Calculated properties

[r2SCAN+U] Cu2CoO3 [#59]: ⟨V_Bader⟩(Cu) = 9.7 Å3, ⟨V_Bader⟩(Co) = 9.2 Å3, ⟨V_Bader⟩(O) = 10.8 Å3
[r2SCAN+SOC] MoPt2 [Immm], +0.8% biaxial strain in the (100) plane: V/N = 15.2 Å^3/atom [measured: unstrained MoPt2 (Immm): volume = 15.06 Å³/atom (diffraction)]
[PBEsol+SOC] Ta4Nb4Ru [#139]: a-axis plasma energy = 4.8 eV, plasma energy along the c axis = 6.9 eV
[r2SCAN+rVV10] ZnAl2Te2Se2 [C2]: average net Bader charge per Zn atom = 0.71 e, average net Bader charge per Al atom = 2.11 e, average net Bader charge per Te atom = -1.14 e, average net Bader charge per Se atom = -1.33 e
[r2SCAN with HSE06 band edges] normal spinel magnesium orthotitanate, oxygen-site chlorine, defect formation energy minimized over growth conditions (remark: further charges may be stable): formation energy in the +1 charge state with the Fermi level at the valence band maximum = -2.16 eV, formation energy in the 0 charge state with the Fermi level at the valence band maximum = 1.95 eV
[r2SCAN+rVV10 shifted to the HSE06 gap] ordered Rb0.5K0.5S [#189]: long-wavelength limit of the optical refractive index n∞ = 1.78, electronic dielectric constant = 3.18, n at 589 nm = 1.83, birefringence Δn at long wavelengths = 0.231, Δn(589 nm) = 0.258, Abbe no. = 22
[PET-OMat-S (machine-learned potential)] BaFe2H6 [P6/mmm] (remark: without LO-TO splitting): ω_max(Γ) = 1298 cm⁻¹
[r2SCAN+SOC] TiMo2Si6 [#21]: density of electronic states g(E) within roughly 0.2 eV on either side of the Fermi level = 0.333 states/eV per atom
[BLYP] Cs2Li2SSe [#99]: V/N = 29.9 Å^3/atom
[HSE06] HfZrO4 [Pc], Si on Hf's site next to a vacancy of O, an ordered alloy (remark: shallow levels aren't counted): q_max (most positive stable charge) = 2 e, min. stable charge state = -2 e
[HSE06] BeCd2Zn2Te5 [R3m], on the lattice of BeHg2Zn2Te5: calculated lowest direct band-gap energy E_dir = 1.833 eV
[HSE06+SOC] KBa4Sb3O [#140]: intrinsic Seebeck coefficient at 900 K = -687 uV/K
[r²SCAN] LuSc6Se8 [#225]: width of the transparency window above the lowest plasmon = 0.00 eV, bandwidth of hyperbolic dispersion = 0.00 eV, C* (CIE L*C*h) = 36, L* colour parameter = 35, a* = 17, b* = -32
[r2SCAN+rVV10] K3SbSe3 [P213]: electric field gradient Vzz at Sb = -23.3 ×10²¹ V/m², antimony electric field gradient (EFG) asymmetry parameter = 0.00, size of the Sb NMR quadrupolar coupling CQ = 305 MHz, highest Sb NQR frequency = 91.6 MHz, electric field gradient Vzz at Se = 33.7 ×10²¹ V/m², selenium electric field gradient (EFG) asymmetry parameter = 0.11
[HSE06] SbOF3 [#74]: calculated minimum direct band gap = 4.09 eV, calculated band-gap energy (incl. SOC) = 4.09 eV, calculated spin-orbit-corrected direct band-gap energy = 4.09 eV
[r2SCAN+U] BaCo(PO4)F [#19]: enthalpy of formation = -2.80 eV/atom
[r²SCAN] Ba2GeSi3O10 [P21]: E above hull = 17 meV per atom, cohesive energy of the solid = 6.08 eV/atom, volumetric mass density = 3.97 g/cm³
[GW (G₀W₀@r2SCAN)] Cd3Hg2S4Te [#44]: calculated E_gap = 0.67 eV
[r²SCAN] Pt6CuAl [#123]: ε2^inter(3 eV) = 14, ε2^inter(5 eV) = 5.0
[r2SCAN+rVV10] Cs4MnAs2S8 [P-1], (001) surface, ending in Cs over 2 S: directionally averaged tensile surface stress = 0.2 N/m
[r²SCAN] Nb3Si2(110) slab [#127], terminated by half a plane of Nb2Si2 over Si: outward shift δz of outer Nb atoms with respect to mid-slab = -0.34 Å, outward shift δz of outer Si atoms with respect to mid-slab = -0.11 Å
[r²SCAN] Ca2Rh4ZnSb3 [#115]: enthalpy of formation = -0.74 eV/atom
[r2SCAN+rVV10] BaLa2MnSe5 [#140], temperature: 300 K: lattice thermal conductivity κL = 0.96 W m⁻¹ K⁻¹, lattice thermal conductivity κ_pure of isotopically pure material = 0.96 W m⁻¹ K⁻¹, phonon thermal conductivity for a grain size of 100 nm = 0.80 W m⁻¹ K⁻¹, phonon thermal diffusivity = 0.65 mm²/s, isochoric heat capacity per unit volume = 1.46 MJ/(m³ K), heat-capacity-weighted mean anharmonic linewidth relative to frequency (%) = 3.1
[r²SCAN] CoPd3 [#221]: energy cost of the most favourable interchange of two atoms of different species = -0.23 eV